## Co2NiRh (No. 139)
r2SCAN + SOC results
total spin magnetisation (μ₀M_spin): 1.43 T

## NH4CuPO4·H2O (No. 31)
r2SCAN + SOC results
total spin magnetisation (μ₀M_spin): 0.10 T

## ScTiAl4 (No. 216)
r2SCAN + SOC results
total spin magnetisation (μ₀M_spin): 0.11 T

## CaCoNi (Imma)
r2SCAN + SOC results
total spin magnetisation (μ₀M_spin): 0.44 T

## Sc2Co17 (No. 166)
r2SCAN + SOC results
total spin magnetisation (μ₀M_spin): 1.44 T

## Co3Ge (No. 194)
r2SCAN + SOC results
total spin magnetisation (μ₀M_spin): 1.13 T

## Fe2CoSi (Immm)
r2SCAN + SOC results
total spin magnetisation (μ₀M_spin): 1.65 T
experimental value: Fe2CoSi (inverse Heusler Xa (Hg2CuTi type), F-43m): saturation moment per atom = 1.248 μB

## FeNi6As (No. 123)
r2SCAN + SOC results
total spin magnetisation (μ₀M_spin): 0.88 T

## FeNi2PtN (P4/mmm)
r2SCAN + SOC results
total spin magnetisation (μ₀M_spin): 0.90 T

## FeCo5Pt6 (No. 71)
r2SCAN + SOC results
total spin magnetisation (μ₀M_spin): 1.15 T

## Sc2CrAl3 (No. 194)
r2SCAN + SOC results
total spin magnetisation (μ₀M_spin): 0.35 T

## Ni7Rh2Cu (P-1)
r2SCAN + SOC results
total spin magnetisation (μ₀M_spin): 0.71 T